## LaCl3 (Fm-3m)
HSEsol results
theoretical minimum vertical band gap: 4.122 eV
expt.: LaCl3 (P63/m): band gap = 7.0 eV